| formula | symmetry | case | functional | remark | result | measured |
|---|---|---|---|---|---|---|
| HgMgSe2 | P-4m2, no. 115 | Hg vacancy (V_Hg) | HSE06 | further charges may be stable | transition level above valence band (+2/0) 0.51 eV; transition level below conduction band (+2/0) 1.00 eV; transition level above valence band (0/-2) 0.87 eV; transition level below conduction band (0/-2) 0.64 eV | - |
| Sn4Pd2Mg5 | Pbam, no. 55 | - | r²SCAN | - | states at the Fermi level 0.29 per eV per atom | - |
| C22H30MnN12O8 | P-1, no. 2 | - | r2SCAN+rVV10 | - | distance to the next valence band of its spin 0.36 eV; distance to the valence top of the other spin 1.72 eV | - |
| trirutile VTa2O6 | - | - | r2SCAN+U, with HSE06's ε∞ | - | static dielectric constant 27.7 | - |
| HgPu2F7 | P-1 | - | r2SCAN+U | - | mean Bader charge (Hg) 0.08 e; mean Bader charge (Pu) 2.62 e; mean Bader charge (F) -0.76 e | - |
| Ru2Ge3 | Pbcn | (110) surface, ending in Ge over Ge and Ge | r²SCAN | - | work function 4.60 eV | - |
| sodium chloride (100)/Ba5Sb4(001) interface, fit 2 | - | - | r2SCAN+rVV10 with HSE06 band edges | - | valence offset (film less substrate) -5.10 eV; conduction offset (film less substrate) 0.875 eV | - |
| Ni4Au2Sn7 | C2/m | - | r²SCAN | - | bulk modulus 104 GPa | - |
| HgMgS2 | Pmc2_1, no. 26 | - | HSE06 | - | hole mass (harmonic mean over directions) 0.580 m_e | - |
| K4OF2 | Pbam, no. 55 | - | HSE06 | - | calculated least direct gap 3.30 eV; calculated band gap with spin-orbit coupling 3.19 eV | - |
| CuAu I | - | Cr-on-Cu substitution (Cr_Cu), substitution level 1/16 | r2SCAN+rVV10 | - | substitution energy 0.22 eV | - |
| Fe3NbLi4O12 | P2, no. 3 | neutral Li antisite on the Fe site (Li_Fe) (site 3 of 3), 40-atom supercell | PBEsol+DMFT | not the ground state | largest lasting moment of a d shell in the paramagnet 2.848 μB; largest instantaneous moment of a d shell 3.111 μB | - |
| Ta2NbRh | Ama2 | - | r²SCAN | - | states at the Fermi level 0.42 per eV per atom | - |
| cubic FeBaO3 | Pm-3m, no. 221 | - | r²SCAN | - | lattice constant a 3.939 Å; density 6.552 g/cm³; mean distance to the nearest neighbour 2.133 Å; mean distance from Ba to its 12 nearest neighbours 2.785 Å | a = 3.97 Å (cubic perovskite, powder); FeBaO3 (perovskite type): density 6.303 g/cm³ (X-ray cell volume) |
| BiLaSrBaO6 | Pc, no. 7 | - | r²SCAN | - | electron mass (along b) 0.78 m_e; electron mass (at 6° from a) 1.1 m_e; electron mass (at 6° from the normal to the ab plane) 1.3 m_e | - |
| InSeBr | P6_3mc, no. 186 | - | RPA@r2SCAN | - | formation energy -0.85 eV/atom | - |
| Ta3AlC2(0001) on top of lanthanum dihydride (111) | - | - | r2SCAN+rVV10 | - | work of separation 2.58 J/m²; shortest distance across 1.87 Å; contact potential 2.52 eV | - |
| SrPdPtGa5 | Imm2 | - | r²SCAN | - | field gradient Vzz (Sr) 6.13 ×10²¹ V/m²; field gradient's asymmetry (Sr) 0.11; quadrupole coupling size (Sr) 45.2 MHz; highest NQR line (Sr) 7.53 MHz; field gradient Vzz (Pd) 1.48 ×10²¹ V/m²; field gradient's asymmetry (Pd) 0.93 | - |
| MgMnVP2O8F2 | P-1, no. 2 | - | r2SCAN+U shifted to the HSE06 gap | - | refractive index at long wavelengths 1.97; electronic permittivity 3.89; birefringence at long wavelengths 0.609; birefringence at 589 nm 0.988; onset of direct absorption at 1 per μm 1.52 eV | - |
| C16H10CuN12 | P-1, no. 2 | - | r2SCAN+rVV10 | - | volume 10.4 Å³/atom | - |
| γ-GeTe | Pnma, no. 62 | +3% (001) biaxial strain | r2SCAN+rVV10 | - | longest distance from Te to its first shell of neighbours 3.428 Å; strain normal to the (001) plane -1.100 % | - |
| MnCuLa2S5 | Cmc2_1, no. 36 | - | r²SCAN | - | field gradient Vzz (Cu) 4.54 ×10²¹ V/m²; field gradient's asymmetry (Cu) 0.26; quadrupole coupling size (Cu) 24.1 MHz; highest NQR line (Cu) 12.2 MHz; field gradient Vzz (Mn) -1.29 ×10²¹ V/m²; field gradient's asymmetry (Mn) 0.86 | - |
| C14H24N2NiO15P4 | C2/c, no. 15 | pressurized to 0.5 GPa | r²SCAN | - | largest spin moment on one atom 1.684 μB | - |
| Ta2TiZnBa4O12 | I4_1/amd, no. 141 | - | r²SCAN | - | field gradient Vzz (Ba) -3.07 ×10²¹ V/m²; field gradient's asymmetry (Ba) 0.24; quadrupole coupling size (Ba) 17.5 MHz; highest NQR line (Ba) 8.83 MHz; field gradient Vzz (Zn) 3.38 ×10²¹ V/m²; field gradient's asymmetry (Zn) 0.00 | - |